formula  space group  system  method  result  experimental value
GaInFr2Cl6  Fm-3m  -  HSE  calculated smallest direct band-gap energy Eg,dir 3.09 eV; calculated band gap with SOC 2.40 eV; calculated Eg^dir (with SOC) 3.09 eV  -
KTP-type KGeO5P  -  -  r²SCAN  calculated smallest direct band-gap energy Eg,dir 4.42 eV  -
CdPdPt2O6  Cmmm  -  HSE  calculated smallest direct band-gap energy Eg,dir 2.02 eV; calculated band gap with SOC 2.03 eV; calculated Eg^dir (with SOC) 2.03 eV  -
C12H12AgK5N2O22S4  P-1  -  HSE  calculated smallest direct band-gap energy Eg,dir 2.85 eV; calculated band gap with SOC 2.84 eV  -
SnGaCaH  P3m1  -  HSE  calculated smallest direct band-gap energy Eg,dir 1.58 eV; calculated band gap with SOC 0.53 eV; calculated Eg^dir (with SOC) 1.39 eV  -
tetragonal BiOI  P4/nmm  on the r2SCAN+rVV10 structure  G0W0 from r²SCAN  calculated smallest direct band-gap energy Eg,dir 3.06 eV  smallest direct gap 1.94 eV (298 K, optical absorption)
Fe2Ca2LiN3  C2/c  -  HSE  calculated smallest direct band-gap energy Eg,dir 1.66 eV  -
half-Heusler TaFeSb  F-43m  -  HSE  calculated smallest direct band-gap energy Eg,dir 2.42 eV; calculated band gap with SOC 1.57 eV; calculated Eg^dir (with SOC) 2.38 eV  band gap 0.53 eV (room-temperature FTIR reflectance)
YPSe2S2  P-1  -  HSE  calculated smallest direct band-gap energy Eg,dir 2.24 eV; calculated band gap with SOC 2.21 eV  -
Rb2PtRh2S4  Fmmm  -  HSE  calculated smallest direct band-gap energy Eg,dir 1.13 eV  -
Tc2Mg5N8  Pc  -  r²SCAN  calculated smallest direct band-gap energy Eg,dir 2.35 eV  -
RbCa2GaO4  Cmcm  -  HSE  calculated smallest direct band-gap energy Eg,dir 4.55 eV; calculated band gap with SOC 4.51 eV  -